With r2SCAN+U, we obtain for CsNaV₂Si₄O₁₂ [C2/m] a bulk modulus B of 71 GPa.
With r2SCAN with HSE06 band edges, we obtain for a carbon substitutional on oxygen (C_O) in rhodium(III) oxide(II) (site 4c at 0 0.55 0.25, in the growth that favours it most) (remark: further charges may be stable) a defect formation energy at the valence band maximum (q = 0) of 3.17 eV, a defect formation energy at the valence band maximum (q = -1) of 4.64 eV and a defect formation energy at the valence band maximum (q = -2) of 6.30 eV.
With DFT (r2SCAN), we obtain for rock-salt calcium telluride a volume per atom of 33 Å3/atom. Measurements on CaTe (Fm-3m) find a volume of 31.93 Å³/atom (diffraction).
With hybrid DFT (HSE06), we obtain for a neutral arsenic-on-antimony antisite (As_Sb) (site 5 of 6) in Ga₂Al₂AsSb₃ [Cm] (48-atom cell, from the pure elements) (remark: doubtful: it includes the strain energy of another functional's geometry) a defect formation enthalpy ΔHf of -0.4 eV.